With DFT-r2SCAN, we obtain for InP₃ in R3̄m a ρλ product along the least favorable axis of 93.4 ×10⁻¹⁶ Ω m².

With r2SCAN+rVV10, we obtain for P63/mcm Nb5N6(10-10) on I41md NbAs(001) a minimum interfacial distance of 2.12 Å.

With r2SCAN+SOC, we obtain for In₂LuAlSe₂S₄ in P1 a mean atomic volume of 22.4 Å³ per atom.

With DFT-r2SCAN, we obtain for CoNi₆Pt in P6̄m2 an E_f of 0.01 eV atom⁻¹.

As measured, CaAl2Si2O7(OH)2·H2O (Cmcm) has a = 5.847, b = 8.79, c = 13.128 Å (295 K, diffraction, on the paper's own axes). With optB86b-vdW, we obtain for lawsonite (CaAl₂Si₂O₇(OH)₂·H₂O) in Cmcm a lattice parameter along the a axis of 5.844 Å, a b of 8.849 Å and a c of 13.187 Å.

With DFT-r2SCAN, we obtain for the (001) face of Y₃Cu₄Ge₄ in Immm (outermost layer a half-occupied layer of Y, subsurface 2 Cu) a work function Φ of 3.29 eV.

With DFT-r2SCAN, we obtain for LaIr₄Ga₆ in P6̄m2 a mean Bader effective charge QB of La of 1.62 e, a mean Bader effective charge QB of Ir of -1.25 e and a mean Bader effective charge QB of Ga of 0.56 e.

With DFT-r2SCAN, we obtain for ZrTi₂C₃ in P3̄m1 a g(EF) of 0.13 per eV per atom.